First-principles data

* LiPr2(CN2)2F3 (C2/c, monoclinic): r²SCAN vibrational entropy (50 K) 14 J/(mol K), vibrational entropy (100 K) 59 J/(mol K), vibrational entropy (200 K) 160 J/(mol K), vibrational entropy (298 K) 241 J/(mol K), vibrational entropy (600 K) 412 J/(mol K), vibrational entropy (1000 K) 551 J/(mol K)
* LiSbS2 (C2/c, monoclinic): r²SCAN vibrational entropy (50 K) 20.8 J/(mol K), vibrational entropy (100 K) 54.4 J/(mol K), vibrational entropy (200 K) 107.2 J/(mol K), vibrational entropy (298 K) 143.6 J/(mol K), vibrational entropy (600 K) 210.8 J/(mol K), vibrational entropy (1000 K) 261.2 J/(mol K)
* SrGeN2 (C2/c, monoclinic): r²SCAN vibrational entropy (50 K) 6.8 J/(mol K), vibrational entropy (100 K) 23.2 J/(mol K), vibrational entropy (200 K) 56.4 J/(mol K), vibrational entropy (298 K) 84.0 J/(mol K), vibrational entropy (600 K) 143.6 J/(mol K), vibrational entropy (1000 K) 192.0 J/(mol K)
* ZnIn2SnSb4 (I-42m, tetragonal): r²SCAN+rVV10 vibrational entropy (50 K) 63.2 J/(mol K), vibrational entropy (100 K) 146.4 J/(mol K), vibrational entropy (200 K) 264.8 J/(mol K), vibrational entropy (298 K) 340.0 J/(mol K), vibrational entropy (600 K) 476.8 J/(mol K), vibrational entropy (1000 K) 578.4 J/(mol K)
* Na2Ti2As2O (I4/mmm): r²SCAN vibrational entropy (50 K) 14.0 J/(mol K), vibrational entropy (100 K) 60.2 J/(mol K), vibrational entropy (200 K) 144.9 J/(mol K), vibrational entropy (298 K) 205.1 J/(mol K), vibrational entropy (600 K) 320.6 J/(mol K), vibrational entropy (1000 K) 408.1 J/(mol K)
* Li3Fe2(PO4)3 (R-3): r²SCAN+U vibrational entropy (50 K) 12 J/(mol K), vibrational entropy (100 K) 62 J/(mol K), vibrational entropy (200 K) 188 J/(mol K), vibrational entropy (298 K) 304 J/(mol K), vibrational entropy (600 K) 574 J/(mol K), vibrational entropy (1000 K) 806 J/(mol K)
* Ba2FeScO6 (Fm-3m, cubic): r²SCAN+U vibrational entropy (50 K) 11 J/(mol K), vibrational entropy (100 K) 49 J/(mol K), vibrational entropy (200 K) 138 J/(mol K), vibrational entropy (298 K) 213 J/(mol K), vibrational entropy (600 K) 369 J/(mol K), vibrational entropy (1000 K) 492 J/(mol K)
* ordered Mg0.8Hg0.2S (R3m, rhombohedral): r²SCAN vibrational entropy (50 K) 8.0 J/(mol K), vibrational entropy (100 K) 19.6 J/(mol K), vibrational entropy (200 K) 41.6 J/(mol K), vibrational entropy (298 K) 58.4 J/(mol K), vibrational entropy (600 K) 91.0 J/(mol K), vibrational entropy (1000 K) 116.0 J/(mol K)
* Sn2O(SO4) (P-42_1c, tetragonal): r²SCAN vibrational entropy (50 K) 27.2 J/(mol K), vibrational entropy (100 K) 71.2 J/(mol K), vibrational entropy (200 K) 140.8 J/(mol K), vibrational entropy (298 K) 194.4 J/(mol K), vibrational entropy (600 K) 308.0 J/(mol K), vibrational entropy (1000 K) 402.4 J/(mol K)
* orthorhombic GdVO3: r²SCAN+U vibrational entropy (50 K) 6.0 J/(mol K), vibrational entropy (100 K) 23.0 J/(mol K), vibrational entropy (200 K) 62.0 J/(mol K), vibrational entropy (298 K) 97.0 J/(mol K), vibrational entropy (600 K) 173.0 J/(mol K), vibrational entropy (1000 K) 234.0 J/(mol K) [experiment: standard entropy 108.2 J/(mol K) (298 K)]
* Nd(OH)2Cl (P2_1/m, monoclinic): r²SCAN vibrational entropy (50 K) 9.0 J/(mol K), vibrational entropy (100 K) 31.2 J/(mol K), vibrational entropy (200 K) 76.8 J/(mol K), vibrational entropy (298 K) 114.0 J/(mol K), vibrational entropy (600 K) 193.8 J/(mol K), vibrational entropy (1000 K) 259.2 J/(mol K)
* pyrochlore La2Hf2O7 (Fd-3m): r²SCAN vibrational entropy (50 K) 22 J/(mol K), vibrational entropy (100 K) 73 J/(mol K), vibrational entropy (200 K) 174 J/(mol K), vibrational entropy (298 K) 255 J/(mol K), vibrational entropy (600 K) 425 J/(mol K), vibrational entropy (1000 K) 560 J/(mol K) [experiment: standard entropy 246.9 J/(mol K) (298.15 K, adiabatic calorimetry)]
* NaHF2 (R-3m, rhombohedral): r²SCAN vibrational entropy (50 K) 7.2 J/(mol K), vibrational entropy (100 K) 26.0 J/(mol K), vibrational entropy (200 K) 60.4 J/(mol K), vibrational entropy (298 K) 86.0 J/(mol K), vibrational entropy (600 K) 138.8 J/(mol K), vibrational entropy (1000 K) 184.0 J/(mol K) [experiment: standard entropy 90.9 J/(mol K) (298 K)]
* Na3PaF8 (I4/mmm): r²SCAN vibrational entropy (50 K) 26 J/(mol K), vibrational entropy (100 K) 89 J/(mol K), vibrational entropy (200 K) 217 J/(mol K), vibrational entropy (298 K) 316 J/(mol K), vibrational entropy (600 K) 510 J/(mol K), vibrational entropy (1000 K) 659 J/(mol K)
* K2BeO2 (P2_1/c, monoclinic): r²SCAN vibrational entropy (50 K) 13.0 J/(mol K), vibrational entropy (100 K) 42.5 J/(mol K), vibrational entropy (200 K) 91.0 J/(mol K), vibrational entropy (298 K) 127.0 J/(mol K), vibrational entropy (600 K) 201.5 J/(mol K), vibrational entropy (1000 K) 261.5 J/(mol K)
* ScSb3Te6 (R-3m, rhombohedral): r²SCAN+rVV10 vibrational entropy (50 K) 87 J/(mol K), vibrational entropy (100 K) 208 J/(mol K), vibrational entropy (200 K) 364 J/(mol K), vibrational entropy (298 K) 460 J/(mol K), vibrational entropy (600 K) 632 J/(mol K), vibrational entropy (1000 K) 759 J/(mol K)
* PbNiIO6 (P312): r²SCAN vibrational entropy (50 K) 21.6 J/(mol K), vibrational entropy (100 K) 57.6 J/(mol K), vibrational entropy (200 K) 128.7 J/(mol K), vibrational entropy (298 K) 189.0 J/(mol K), vibrational entropy (600 K) 323.1 J/(mol K), vibrational entropy (1000 K) 432.0 J/(mol K)
* SrNiSi2O6 (C2/c): r²SCAN+U vibrational entropy (50 K) 8 J/(mol K), vibrational entropy (100 K) 35 J/(mol K), vibrational entropy (200 K) 102 J/(mol K), vibrational entropy (298 K) 162 J/(mol K), vibrational entropy (600 K) 300 J/(mol K), vibrational entropy (1000 K) 417 J/(mol K)
* SrLaAl3O7 (Cmm2, orthorhombic): r²SCAN vibrational entropy (50 K) 14 J/(mol K), vibrational entropy (100 K) 55 J/(mol K), vibrational entropy (200 K) 143 J/(mol K), vibrational entropy (298 K) 218 J/(mol K), vibrational entropy (600 K) 390 J/(mol K), vibrational entropy (1000 K) 533 J/(mol K)
* BaPtAsO6 (P312): r²SCAN vibrational entropy (50 K) 18.9 J/(mol K), vibrational entropy (100 K) 54.9 J/(mol K), vibrational entropy (200 K) 125.1 J/(mol K), vibrational entropy (298 K) 185.4 J/(mol K), vibrational entropy (600 K) 318.6 J/(mol K), vibrational entropy (1000 K) 427.5 J/(mol K)
* SrAl2SiO3N2 (P2_12_12_1, orthorhombic): r²SCAN vibrational entropy (50 K) 9.0 J/(mol K), vibrational entropy (100 K) 33.3 J/(mol K), vibrational entropy (200 K) 89.1 J/(mol K), vibrational entropy (298 K) 140.4 J/(mol K), vibrational entropy (600 K) 261.9 J/(mol K), vibrational entropy (1000 K) 367.2 J/(mol K)
* Hf2TlC MAX phase: r²SCAN vibrational entropy (50 K) 16.4 J/(mol K), vibrational entropy (100 K) 48.4 J/(mol K), vibrational entropy (200 K) 95.6 J/(mol K), vibrational entropy (298 K) 128.4 J/(mol K), vibrational entropy (600 K) 192.4 J/(mol K), vibrational entropy (1000 K) 242.0 J/(mol K)
* LiBr·H2O (Cmcm, orthorhombic): r²SCAN vibrational entropy (50 K) 12.5 J/(mol K), vibrational entropy (100 K) 37.0 J/(mol K), vibrational entropy (200 K) 77.5 J/(mol K), vibrational entropy (298 K) 108.0 J/(mol K), vibrational entropy (600 K) 171.0 J/(mol K), vibrational entropy (1000 K) 222.5 J/(mol K) [experiment: standard entropy 112.4 J/(mol K) for LiH2BrO (298.15 K, calorimetry)]
* Ni3Mo2O8(TeO3) (C2/m, monoclinic): r²SCAN+U vibrational entropy (50 K) 17 J/(mol K), vibrational entropy (100 K) 75 J/(mol K), vibrational entropy (200 K) 209 J/(mol K), vibrational entropy (298 K) 323 J/(mol K), vibrational entropy (600 K) 573 J/(mol K), vibrational entropy (1000 K) 779 J/(mol K)